DFT results

Pb₃SnSiS₇ (space group P6₃) (temperature: 300) was studied in Boltzmann equation in r2SCAN, where its directionally averaged lattice thermal conductivity κ_L at 300 K from the r2SCAN phonon BTE equals 0.50 W/(m·K), its lowest principal lattice thermal conductivity at 300 K from the phonon Boltzmann equation with r2SCAN force constants equals 0.38 W/(m·K), its anisotropy factor κ_lat(max)/κ_lat(min) at T = 300 K from the BTE with the r2SCAN meta-GGA equals 1.98, its ⟨Γ/ω⟩ (phonon BTE, r2SCAN, 300 K) equals 6.6 % and its off-diagonal share of the lattice thermal conductivity at 300 K from r2SCAN Boltzmann transport equals 49 %. A sheet of TaSe2 (two layers, parallel, Se over a hollow) was studied in DFT-LDA, where its density of states within about 0.2 eV of the Fermi energy equals 0.800 states/eV per atom. When Pb (Fm-3m) is measured, the volume is 30.33 Å³/atom (diffraction). face-centered cubic elemental lead was studied in GGA-PBEsol, where its atomic volume equals 30.0 Å^3/atom. Within GGA-PBE, Ba₃LaBi₂ (space group Immm) is found to have an atomic volume of 43.0 Å^3/atom. When AlP (zincblende, F-43m) at ambient pressure is measured, the band gap is 2.42 eV (300 K, indirect). B3 aluminum monophosphide (under an applied pressure of 0.5 GPa) was studied in GGA-PBE, where its computed band gap E_g equals 1.59 eV. AlB2-type TaB2 (space group P6/mmm) was studied in GGA-PBE, where its density of states within about 0.2 eV of the Fermi energy equals 0.355 states/eV per atom and its average band velocity magnitude at E_F equals 8.450 10⁵ m/s. Within GGA-PBEsol, ordered Mg₀.₅Zn₀.₅F₂ (space group I4₁md) is found to have a polycrystalline transverse sound velocity of 3.223 km s⁻¹ and an elastic-constant Debye temperature T_D of 479.4 K. cubic boron monoarsenide (space group F4̄3m) (biaxial ε_∥ = +1.2%, (001) plane) was studied in GFN1-xTB (tight binding), where its hole conductivity effective mass (directional harmonic mean) equals 0.197 m_e, its ΔE vs. the undeformed cell equals 3.724 meV atom⁻¹ and its half-trace of the in-plane stress tensor (compression negative) equals 3.712 GPa.